First-principles data

compound & symmetry & case & functional & remark & result & expt. \\
\hline
KNa$_{2}$Nb$_{3}$O$_{9}$ & No. 158 & - & r²SCAN+rVV10, for one domain at 0 K & - & size of the longitudinal piezoelectric coefficient d along c 13.7 pC/N & - \\
Bi$_{2}$ThO$_{4}$Se & No. 123 & - & HSE & - & calculated least direct gap 1.53 eV & - \\
Cs3Sc2Sb3 & P-62m & - & r²SCAN & - & density 3.73 g/cm³; energy above competing phases 293 meV/atom; cohesive energy 2.79 eV/atom & - \\
gallium(II) sulfide (GaS) & No. 186 & sheet, 3 layers & PBE+D3(BJ) & - & cleavage energy 0.3 J/m2 & - \\
ScAlN2 & R3m & +1.6% uniaxial strain along [1-100], other dimensions held & GGA-PBEsol & doubtful & mean electron effective mass 1.65 m_e & - \\
KNa$_{2}$Cu$_{3}$P$_{2}$ & No. 166 & - & HSE & - & calculated least direct gap 1.35 eV & - \\
TlCuO & Cmcm & - & HSE & - & calculated band gap 1.2 eV & - \\
BiCdO2I & I4mm & - & HSE & - & calculated least direct gap 2.79 eV & BiCdO2I (alloy, I4/mmm): band gap 2.52 eV (nanostructure, optical absorption edge) \\
LiAu3S2 & Ibam & - & r²SCAN+rVV10 & - & calculated band gap 1.7 eV & - \\
Cs$_{2}$Pd$_{2}$Pt (0001) & No. 164 & - & r²SCAN & - & surface energy 0.1 J/m2 & - \\
PbAg$_{2}$S$_{2}$ & No. 164 & - & GGA-PBEsol & - & elastic constant C44 26.14 GPa; Poisson's ratio (Hill average) 0.361; longitudinal speed of sound in a polycrystal 3.627 km/s; transverse speed of sound in a polycrystal 1.692 km/s; elastic Debye temperature 204.6 K & - \\
NaLi$_{2}$FeF$_{6}$ & No. 225 & - & r²SCAN+U & - & density 2.60 g/cm³ & - \\
Y2AlSnGe2 & C2/m & (100) surface, 10.4 Å film & PET-MAD-S 1.6 (machine-learned potential) & - & surface energy 1.2 J/m2 & - \\
Sc$_{4}$Ru$_{3}$Cl$_{2}$ & No. 139 & - & r²SCAN+rVV10 & - & net magnetic moment 0.0 μB/atom & - \\
CsH2AsO4 & Fdd2 & - & HSE & - & calculated band gap 6.1 eV & - \\
elpasolite Cs$_{2}$NaEuF$_{6}$ & - & - & r²SCAN & - & formation energy -3.4 eV/atom & - \\
antimony tribromide (SbBr$_{3}$) & No. 194 & - & r²SCAN+D4 & - & density 3.89 g/cm³; energy above competing phases 134 meV/atom & SbBr3 (phase not stated): density 4.35 g/cm³ (298 K) \\
La$_{2}$AcIn & No. 123 & - & anisotropic Eliashberg theory in PBEsol & - & superconducting temperature by anisotropic Eliashberg theory 8.6 K & - \\
SnSeTe & No. 156 & sheet, 4 layers & PBE+D3(BJ) & - & cleavage energy 0.5 J/m2 & - \\
NaLiThN2 & P3m1 & - & r²SCAN & - & density 6.40 g/cm³; cohesive energy 4.63 eV/atom & - \\
CaGaSiH & No. 156 & +3% biaxial strain in the (0001) plane, other dimensions held & r²SCAN & - & calculated smallest direct gap 1.322 eV & - \\
Ra3Fe4CrO12 & C2 & - & PBE+U & - & largest atomic moment 3.54 μB; magnetisation 0.00 T; lead of parallel spins over the best other order -378 meV per magnetic atom & - \\
WReB & No. 12 & - & r²SCAN & - & volume 12 Å³/atom & - \\
Lu4B6O15 & R3 & - & r²SCAN & - & electronic permittivity 2.66; lowest optical vibration at Γ 58 cm⁻¹; highest vibration at Γ, with the longitudinal shift 1415 cm⁻¹ & - \\
antiperovskite La$_{3}$InN & - & - & GGA-PBEsol & - & volume 26 Å³/atom & volume 26.96 Å³/atom (diffraction) \\
NaNbO$_{2}$ & No. 194 & - & HSE & - & calculated least direct gap 2.45 eV; density 5.68 g/cm³; energy above competing phases -95 meV/atom & - \\
TiSbI$_{3}$Cl$_{4}$ & No. 148 & - & r²SCAN+D4 & - & density 3.45 g/cm³; energy above competing phases 15 meV/atom & - \\
Fe$_{2}$CuGe & No. 123 & - & r²SCAN, from the Fermi surface & - & mean plasma frequency 3.81 eV & - \\
ordered Ta$_{1.5}$Nb$_{1.5}$Sb & No. 155 & 1 + 1 superlattice & GGA-PBE & - & density of states within about 0.4 eV of the Fermi level 0.535 states/eV per atom & - \\
KCu$_{4}$Se$_{3}$ & No. 123 & - & r²SCAN+rVV10 & - & formation energy -0.4 eV/atom & - \\
Cs2KMnO4 & Pmn21 & - & r²SCAN+U & - & formation energy -1.8 eV/atom & - \\
calcium-ferrite-type CaCo$_{2}$O$_{4}$ & - & - & r²SCAN+U & - & volume 9 Å³/atom & - \\